Simulation summary

formula	space group	case	method	remark	result	measured
Ni1 Rh1 Sn2	Pmc2_1, No. 26	-	DFT (r2SCAN)	-	zz component of the Ni electric-field-gradient tensor in its principal axis system 0.92 ×10²¹ V/m²; Ni quadrupolar asymmetry parameter η_Q 0.24; Ni quadrupolar coupling constant C_Q (absolute value) 3.61 MHz; highest-frequency Ni NQR line 1.82 MHz; zz component of the Rh electric-field-gradient tensor in its principal axis system -4.99 ×10²¹ V/m²; Rh quadrupolar asymmetry parameter η_Q 0.55	-
Mg2SnI6	C2/m	-	r2SCAN+rVV10 shifted to the HSE06 gap	-	energy at which direct absorption first reaches 1 per micrometre 3.20 eV; computed optical absorption onset relative to E_g 0.13 eV; energy at which direct absorption first reaches 10 per micrometre 3.36 eV; direct-transition absorption coefficient α(589 nm) 0.00 per μm; theoretical maximum power conversion efficiency of a 0.5 μm thick solar cell from direct absorption 2.7 %	-
La2Be2O5 (BEL)	C2/c, No. 15	-	DFT (r2SCAN)	-	one-dimensional rms displacement of La atoms at 0 K 0.034 Å; one-dimensional rms displacement of Be atoms at 0 K 0.058 Å; one-dimensional rms displacement of O atoms at 0 K 0.058 Å	-
rock-salt ZrC	Fm-3m	holes	r2SCAN with spin–orbit coupling	The undoped crystal's own electrons and holes change the coefficient by 10 μV/K or more up to 10²¹ per cm³ at 300 K, up to 10²¹ at 600 K and up to 10²¹ at 900 K, and the second set's often at heavier doping and lower temperature too. Those values, of which some even have their sign reversed, hang on the overlap, and on giving electrons and holes the same relaxation time. r2SCAN can close a real gap. HSE06 gives these bands no gap	Seebeck coefficient at 600 K and a carrier concentration of 1e+18 cm⁻³ -14 uV/K; Seebeck coefficient at 600 K and a carrier concentration of 1e+19 cm⁻³ -14 uV/K; Seebeck coefficient at 600 K and a carrier concentration of 1e+20 cm⁻³ -13 uV/K; Seebeck coefficient at 600 K and a carrier concentration of 1e+21 cm⁻³ 2 uV/K	-
ordered Sr0.75Ca0.25O	Cmmm, No. 65	-	DFT-PBEsol	-	computed smallest direct gap 3.159 eV	-
CdSc2ZrO	P4/mmm	-	HISS	-	computed E_g 0.00 eV	-
ilmenite-type magnesium metagermanate	-	antimony dopant on a germanium site (SbGe)	r2SCAN with HSE06 band edges	-	number of singly occupied orbitals in the +1 charge state 0.00; number of singly occupied orbitals in the 0 charge state 1; number of singly occupied orbitals in the -1 charge state 0.00	-
Co7 Sn6 Y4	Im-3m, No. 229	-	DFT (r2SCAN)	-	volume per atom 18.8 Å³/atom	-
Cs1 Fe1 O6 Os1	P312, No. 149	-	r2SCAN+U	-	zz component of the Cs electric-field-gradient tensor in its principal axis system -7.56 ×10²¹ V/m²; Cs quadrupolar asymmetry parameter η_Q 0.00; Cs quadrupolar coupling constant C_Q (absolute value) 0.627 MHz; highest-frequency Cs NQR line 0.134 MHz; zz component of the Fe electric-field-gradient tensor in its principal axis system -0.64 ×10²¹ V/m²; Fe quadrupolar asymmetry parameter η_Q 0.10	-
ordered MgHf0.5Zr1.5N3	C2/m, No. 12	-	DFT (r2SCAN)	-	reflectance trough wavelength 580 nm; reflectance at the dip 7 %	-
BiTaO4 (bismuth orthotantalate)	Cm, No. 8	-	DFT (r2SCAN)	-	G 39.9 GPa; E 106 GPa; Poisson's ratio 0.32; ρ_calc 8.23 g/cm3; bulk modulus of elasticity 96.2 GPa; elastic anisotropy index Aᵁ 1.5	BiTaO4 (phase not stated): density = 9.149 g/cm³ (from XRD lattice parameters)
Ba8Pd2Ag	C2/m	-	DFT (r2SCAN)	-	ΔH_f -0.25 eV atom⁻¹	-
K1 Mo1 O6 P1	Fddd, No. 70	-	DFT (r2SCAN)	-	highest polar longitudinal optical phonon frequency 1202 cm^-1	-
Pd2ZnAl2	P4/mbm	-	DFT (r2SCAN)	-	real permittivity ε′ at 633 nm 2.6; absorptive part ε_2 of the complex permittivity for 633 nm light 30	-
Ag1 S5 Y7	Cmcm, No. 63	-	DFT (r2SCAN)	-	ρλ along the worst axis 32.3 ×10⁻¹⁶ Ω m²	-
MnPS3 (manganese thiophosphate)	P2_1/c, No. 14	-	DFT (r2SCAN)	-	computed E_g 2.10 eV	MnPS3 (C2/m): band gap = 3.0 eV